{"formula": "Sn2GeSeTe2", "sg": "P-3m1", "case": "+1.6% biaxial strain in the (0001) plane", "xc": "GGA-PBEsol", "remark": "doubtful", "E_strain [meV atom⁻¹]": 2.257}
{"formula": "B20 PtAl", "case": "pressurized to 7.5 GPa", "xc": "GGA-PBEsol", "Voigt-Reuss-Hill Poisson ratio ν_VRH": 0.330, "aggregate compressional wave velocity V_P [km/s]": 5.223, "polycrystalline transverse sound velocity [km/s]": 2.634, "θ_D from elastic constants [K]": 365.4}
{"formula": "HfNi4As2", "sg": "P42/mnm", "case": "(001) surface, 3.8 Å film", "xc": "GGA-PBE", "DOS near E_F (about ±0.2 eV) [states/eV per atom]": 1.046}
{"formula": "hexagonal LiSrP", "sg": "P6₃/mmc, no. 194", "xc": "r2SCAN+rVV10", "mean atomic volume [A^3/atom]": 22.0}
{"formula": "wurtzite AlN", "sg": "P63mc", "xc": "mBJ", "calculated band gap E_g [eV]": 5.33, "expt.": "band gap 6.28 eV (hexagonal, 0 K)"}
{"formula": "cubic sodium iodide", "sg": "Fm3̄m, no. 225", "xc": "GGA-PBEsol", "Voigt-Reuss-Hill Poisson ratio ν_VRH": 0.274, "aggregate compressional wave velocity V_P [km/s]": 2.793, "polycrystalline transverse sound velocity [km/s]": 1.560, "θ_D from elastic constants [K]": 161.5, "expt.": "Poisson's ratio 0.271 (rock salt, single crystal, 295 K, Hill average of single-crystal constants, ultrasonic pulse), longitudinal speed of sound 2.731 km/s (NaCl structure, polycrystal, derived from elastic constants and density, VRH average), transverse speed of sound 1.518 km/s (NaCl structure, polycrystal, derived from elastic constants and density, VRH average), Debye temperature 164 K (calorimetric, near 0 K, from T^3 law)"}
{"formula": "orthorhombic Mn₃BN", "sg": "Cmcm, no. 63", "xc": "a learned potential, quasi-harmonic to first order, on a structure that the potential relaxed and DFT didn't", "average linear thermal expansion coefficient at 300 K (machine-learning potential) [ppm/°C]": 8.1, "mean linear thermal expansion coefficient from 300 to 1000 K predicted by a machine-learning potential [ppm/°C]": 9.8, "MLIP-predicted mode-averaged Gruneisen parameter at T = 300 K": 1.31, "constant-volume temperature derivative of pressure at 300 K from a machine-learned force field [MPa/K]": 4.54, "linear thermal expansion coefficient along the a axis at 300 K from a machine-learning potential [ppm/°C]": 6.7, "linear thermal expansion coefficient along the b axis at 300 K from a machine-learned potential [ppm/°C]": 9.2}
{"formula": "GeS2", "sg": "P42/nmc", "xc": "r²SCAN", "ε_∞ (r2SCAN)": 5.28}
{"formula": "orthorhombic K₂CuTaSe₄", "sg": "Fddd, no. 70", "xc": "r2SCAN+rVV10", "mean atomic volume [A^3/atom]": 28.5, "expt.": "volume 28.92 Å³/atom (293 K, diffraction)"}
{"formula": "ZrN", "sg": "Fm-3m", "case": "on the lattice of TiN", "xc": "rev-vdW-DF2", "DOS near E_F (about ±0.2 eV) [states/eV per atom]": 0.261, "Fermi velocity averaged over the Fermi surface [10⁵ m/s]": 12.13, "Drude plasma energy ħω_p averaged over directions [eV]": 10.38, "bulk resistivity × MFP, directional mean [10⁻¹⁶ Ω m²]": 5.679}
{"formula": "tetragonal HfZrTi₂N₄", "sg": "P4/mmm, no. 123", "xc": "TPSS", "DOS near E_F (about ±0.2 eV) [states/eV per atom]": 0.409}
{"formula": "tetragonal YNi₄Be₄", "sg": "I4/mmm, no. 139", "xc": "r²SCAN", "D_calc [g/cc]": 5.90, "cohesive energy (E_coh) [eV atom⁻¹]": 4.58, "DOS at E_F [per eV per atom]": 0.46}
{"formula": "rhombohedral ordered AgTe₀.₂₅S₁.₇₅", "sg": "R3, no. 146", "xc": "r²SCAN", "minimum plasma energy over polarizations [eV]": 4.03, "solar absorptance of a flat surface [%]": 55, "daylight transmittance at a film thickness of 200 nm [%]": 7}
{"formula": "tetragonal CaVHO₂", "sg": "P4/mmm, no. 123", "case": "transition: Néel", "xc": "PBE+U linear response", "Weiss temperature from linear-response exchange parameters [K]": -648, "width of the magnon spectrum calculated by linear response [meV]": 195, "magnon velocity from linear response [km/s]": 75.9}
{"formula": "tetragonal TiAg₂Al", "sg": "P4mm, no. 99", "case": "lattice parameters set to TiCu₂Al values", "xc": "GGA-PBEsol", "⟨d_NN⟩ [Å]": 2.563, "average first-shell bond length around the Ag site [Å]": 2.700}
{"formula": "orthorhombic NaTh₂S₆", "sg": "Pmm2, no. 25", "xc": "r2SCAN+rVV10", "minimum plasma energy over polarizations [eV]": 0.01, "solar absorptance of a flat surface [%]": 72, "−ε_1/ε_2 at 633 nm": 0.00, "R(633 nm) [%]": 15, "daylight transmittance at a film thickness of 200 nm [%]": 39, "polarization-dependent reflectance difference (633 nm) [points]": 13}
{"formula": "orthorhombic MoGeSi", "sg": "Fdd2, no. 43", "xc": "PET-OMat-S (machine-learned potential)", "formation enthalpy [eV atom⁻¹]": -0.20}
{"formula": "orthorhombic Rb₂PtSe₂", "sg": "Immm, no. 71", "case": "lattice parameters set to Rb₂PtS₂ values", "xc": "GGA-PBEsol", "⟨d_NN⟩ [Å]": 2.796, "Se-site bond length averaged over the 2 nearest neighbours [Å]": 2.444}
{"formula": "BiPt2O4", "sg": "I41/a", "xc": "GGA-PBE", "formation enthalpy [eV atom⁻¹]": -0.75}
{"formula": "cubic KAgPdF₆", "sg": "F4̄3m, no. 216", "xc": "r²SCAN", "D_calc [g/cc]": 4.78, "formation energy with respect to competing phases [meV atom⁻¹]": 45, "cohesive energy (E_coh) [eV atom⁻¹]": 3.30}
{"formula": "orthorhombic Cu₂CdSe₆", "sg": "Pnnm, no. 58", "xc": "r²SCAN", "net spin moment [Bohr magnetons per atom]": 0.00}
{"formula": "CuHS", "sg": "P2/c", "xc": "r²SCAN", "ion-clamped dielectric constant": 5.54}
{"formula": "cubic mercury difluoride", "xc": "PET-OMAD-S (machine-learned potential)", "lowest ω_opt(Γ) (< 0 if imaginary) [cm-1]": 181.6}
{"formula": "tetragonal KAlSe₂", "sg": "I4/mcm, no. 140", "case": "temperature: 300", "xc": "Boltzmann equation in PET-MAD, on a structure that the potential relaxed and DFT didn't", "mean phonon thermal conductivity κ_ph at 300 K from the Peierls-Boltzmann equation with a learned interatomic potential [W/(m·K)]": 2.59, "κ_ph at 300 K along the most thermally conductive direction, from the BTE using a machine learning potential (MLP) [W/(m·K)]": 5.33, "lattice thermal conductivity along the least conductive direction at 300 K (BTE, machine-learned potential) [W/(m·K)]": 1.22, "ratio of κ_L along the most conductive direction to that along the least conductive at 300 K (Boltzmann transport, ML interatomic potential)": 4.36, "isotopically pure mean κ_L at 300 K (MLIP, BTE) [W/(m·K)]": 2.63, "MLIP-BTE average phonon linewidth normalized by frequency at 300 K [%]": 2.1}